Calculated properties

Within r²SCAN, tetragonal Ba2LuO4 (barium lutetium oxide) (No. 139) is found to have a B/G ratio of 2.08, a longitudinal sound velocity of 4.78 km s⁻¹, a shear sound velocity of 2.59 km s⁻¹, a Debye velocity of 2.89 km s⁻¹, a θ_Debye of 331 K and a minimum lattice thermal conductivity κ_min of 0.82 W/(m K).
Vanadium replacing Ti in monoclinic Bi2Ti2O7 (bismuth titanium oxide) (No. 12) was studied in r2SCAN with HSE06 band edges, where its E_ZPL (hole capture, initial charge 0) equals 2.56 eV, its relaxation energy for hole capture in charge state 0 equals 0.91 eV, its mean phonon energy ħω for hole capture at q = 0 equals 82 meV, its lower limit on the Huang–Rhys factor for hole capture by a center of charge 0 equals 11.2, its classical hole capture barrier (q = 0) equals 0.75 eV and its peak photon energy emitted if hole capture by the 0 charge state is radiative equals 1.65 eV.
Within r²SCAN, orthorhombic AuF4 (gold fluoride) (No. 43) is found to have a net magnetic moment μ of 0.00 Bohr magnetons per atom.
Within a learned potential, quasi-harmonic to first order, on a structure that the potential relaxed and DFT didn't, CuZn2GaTe4 (I-42m) is found to have a linear thermal expansion coefficient α_c at 300 K calculated with a machine learning interatomic potential of 6.1 ppm/K.
Within r²SCAN, orthorhombic TiSe (titanium selenide) (No. 62) is found to have a shear modulus μ of 68 GPa and an elastic modulus (E) of 168 GPa.
Within HSE, the alpha-NaSbS2 (001) surface (thickness t = 8.5 Å) is found to have a specific surface energy of 0.19 J m⁻².
Within r²SCAN, monoclinic Na2Cu2ZrS4 (sodium copper zirconium sulfide) (No. 12) (evaluated at temperature T = 300 K) is found to have a frequency at 50% cumulative lattice thermal conductivity of 50 cm-1 and a frequency at 90% cumulative lattice thermal conductivity of 155 cm-1.
orthorhombic BiTaO4 (bismuth tantalum oxide) (No. 52) was studied in vdW-DF-cx, where its calculated electronic band gap equals 3.01 eV. In experiments on BiTaO4 (phase not stated), the band gap is 2.7 eV.
K2AgAuCl5F (Fmm2) was studied in PET-MAD-S 1.6+D3(BJ) (machine-learned potential), where its V/N equals 25.4 Å3/atom.
monoclinic Ca2TeO5 (No. 15) was studied in r²SCAN, where its rms displacement u_rms of Ca along [100] at T = 298 K equals 0.080 Å, its Ca rms displacement from equilibrium along b, ⟨u_b²⟩^(1/2), at 298 K equals 0.078 Å, its u_rms,∥c(Ca, 298 K) equals 0.080 Å, its rms displacement u_rms of Te along [100] at T = 298 K equals 0.057 Å, its Te rms displacement from equilibrium along b, ⟨u_b²⟩^(1/2), at 298 K equals 0.055 Å and its u_rms,∥c(Te, 298 K) equals 0.052 Å.
Within r2SCAN+D3(BJ), monoclinic Bi2STe2 (No. 8) is found to have a calculated minimum direct band gap of 0.766 eV. In experiments on Bi2STe2 (R-3m), the band gap is 0.22 eV (polycrystal, from the Seebeck coefficient against temperature).
Within r2SCAN+U, Cu2Pt3O8 (C2/m) is found to have a calculated electronic band gap of 0.27 eV.